Simulation summary

GFN1-xTB (tight binding) predicts that Be4CdTe5 [I-4m2, no. 119] (ε_[001] = -1.6%, uniaxial) has an energy relative to the unstrained cell of 1.586 meV/atom and a uniaxial stress, positive in tension of -1.328 GPa.
r²SCAN+rVV10 gives bismuth(0001) deposited on yttrium orthovanadate (100) (remark: this method failed a lab check: a work of adhesion's change between two substrates) a work of separation of 0.33 J/m² and a work of adhesion (at most twice the metal's surface energy) of 0.33 J/m².
r²SCAN+U predicts that Sr2La2MgMnO8 [P4/mmm, no. 123] has an energy above hull of 78 meV/atom and a density of 5.97 g/cm³.
r2SCAN gives ZnInGaSe2S2 [P1, no. 1] an electronic permittivity of 6.03, an ionic permittivity of 3.37, a refractive index of 2.45, a birefringence of 0.034, a reflectance below the gap of 0.177 and an electronic polarisability of 25.6 Å³ per formula unit.
r²SCAN+rVV10 gives hexagonal LiAl2(OH)6Cl a field gradient Vzz (Li) of 0.071 ×10²¹ V/m², a field gradient's asymmetry (Li) of 0.00, a quadrupole coupling size (Li) of 0.068 MHz, a highest NQR line (Li) of 0.034 MHz, a field gradient Vzz (Al) of 0.138 ×10²¹ V/m² and a field gradient's asymmetry (Al) of 0.00.
r2SCAN gives PbRhIO6 [P312, no. 149] a field gradient Vzz (Pb) of -14.8 ×10²¹ V/m², a field gradient's asymmetry (Pb) of 0.00, a field gradient Vzz (Rh) of -0.51 ×10²¹ V/m², a field gradient's asymmetry (Rh) of 0.00, a field gradient Vzz (I) of 7.43 ×10²¹ V/m² and a field gradient's asymmetry (I) of 0.00.
r2SCAN gives a dilute Pb solute in Ta3W [Immm] a heat of solution of Pb of 1.25 eV, a heat of solution of Pb at saturation of 1.25 eV and a change of volume by one atom of Pb of 7.2 Å³.
r2SCAN predicts that Si10B11 [P-1, no. 2] (spin polarisation off) has an energy of formation of 0.09 eV/atom.
HSE06 predicts that Sr2YbSbBr3 [P4/mmm] has a calculated least direct gap of 2.00 eV, a calculated band gap with spin-orbit coupling of 1.71 eV and a calculated least direct gap with spin-orbit coupling of 1.71 eV.
r2SCAN predicts that CoRuP4 [P2/m] has a quadrupole coupling size (Ru) of 191 MHz and a highest NQR line (Ru) of 51.4 MHz.
r2SCAN gives the (01-12) Ge2V3S6 surface [R-3, no. 148] (remark: perhaps lowered by a distortion) a surface energy of 0.73 J/m2.
r²SCAN+U+rVV10 gives TlCrBrCl2 [P4/mmm, no. 123] a magnetisation of 0.37 T and a spin polarisation at Fermi level of 100 %.
r²SCAN+U gives K14Fe4O13 [P2_1/c, no. 14] an elastic constant (C11) of 79.4 GPa, an elastic constant (C12) of 31.1 GPa, an elastic constant (C13) of 26.1 GPa, an elastic constant (C22) of 82.5 GPa, an elastic constant (C23) of 28.2 GPa and an elastic constant (C33) of 77.3 GPa.
r²SCAN+rVV10 predicts that Ba3Te2S [P-3m1, no. 164] (calculated at 600 K) has a lattice thermal conductivity (a) of 1.5 W/(m K), a lattice thermal conductivity (b) of 1.5 W/(m K) and a lattice thermal conductivity (c) of 1.8 W/(m K).
r2SCAN predicts that KNaGeF6 [Pnma, no. 62] has an energy above hull of 13 meV/atom, a cohesive energy of 4.18 eV/atom and a density of 3.22 g/cm³.
PBEsol gives the (10-10) Nb2ZnAl3 surface [P6_3/mmc, no. 194] (8.9 Å thick layer) a surface energy of 2.05 J/m2.
r²SCAN+rVV10 predicts that Ag2Nb2S5 [Pmm2, no. 25] has a volume of 22.9 Å³/atom.
r²SCAN with HSE06 band edges predicts that interstitial vanadium in Zn2VN3 [Cmc2_1, no. 36] (in equilibrium with the host's decomposition products) (remark: further charges may be stable) has a formation energy with Fermi level at valence band top (charge +2) of 0.33 eV and a formation energy with Fermi level at valence band top (charge +1) of 2.12 eV.
r2SCAN predicts that cubic perovskite SrRuO3 has a bulk modulus of 184 GPa. Experimentally, SrRuO3 (orthorhombic perovskite, Pnma) has a bulk modulus of 192 GPa (powder, 300 K, high-pressure XRD equation of state).
r²SCAN+rVV10 predicts that Na2PbI4 [Cmmm, no. 65] has a distance to the next valence band of 0.50 eV.
r²SCAN shifted to the HSE06 gap predicts that Rb2AlH2F3 [Cmmm, no. 65] has an onset of direct absorption at 1 per μm of 5.79 eV, a calculated onset above band gap of 0.04 eV, an onset of direct absorption at 10 per μm of 6.91 eV, a direct absorption at 589 nm of 0.00 per μm and an efficiency of an ideal solar cell 0.5 μm thick by direct absorption of 0.0 %.
HSE06 predicts that diffusion of interstitial Zr in ZnSe [F-43m, no. 216] (zinc-blende, 2+ charge state, unpaired electrons: 2) (remark: The search reached its limit of time before it had tried every likely hop, so a lower path is likelier than usual; If the spin changes on the way, to 0 unpaired electrons, the barrier in r2SCAN could be as low as 0.74 eV; If the spin changes on the way, to 0 unpaired electrons, the barrier in HSE06 could be as low as 0.90 eV) has a migration barrier (in all three dimensions) of 1.47 eV.
r²SCAN+rVV10 predicts that C5H9NO2PbS [P21] has an electrons per atom (filled shells, S 3p) of 4.4 and a band centre from the valence band top (filled shells, S 3p) of -1.67 eV.
PBEsol predicts that Sc2AgZn [Cmcm] has an elastic Debye temperature of 296.4 K.
HSE06 gives CaZrN2 [R-3m] (at 8 GPa) a calculated band gap of 1.32 eV.
PBEsol gives half-Heusler ScPdBi [F-43m] (remark: without LO-TO splitting) a top optical phonon of 197 cm-1.
r2SCAN predicts that RbUO3Cl [P21/m] (at 300 K) has a median speed (heat carriers along the best direction) of 1.8 km/s and a median lifetime (heat carriers along the best direction) of 1.4 ps.
r2SCAN gives tetragonal PbBi2Nb2O9 an energy above hull of 29 meV/atom, a cohesive energy of 5.40 eV/atom, a density of 8.38 g/cm³ and a formation energy with spin-orbit coupling of -2.037 eV/atom.
r2SCAN predicts that LuFe2O4 [R-3m] has an energy of formation of -2.35 eV/atom.
r2SCAN gives the (001) Y2Co2In surface [Cmmm, no. 65] (top layer 2 Y, then Co2In) a work function of 3.23 eV.
r2SCAN predicts that the (010) PbAl2O4 surface [Ama2, no. 40] (top layer half a plane of O, then Pb, from the bulk band edges) has a surface ionization energy of 6.83 eV.
HSE06 predicts that KZnRhSe3 [R3m, no. 160] has a volume of 22.8 Å³/atom.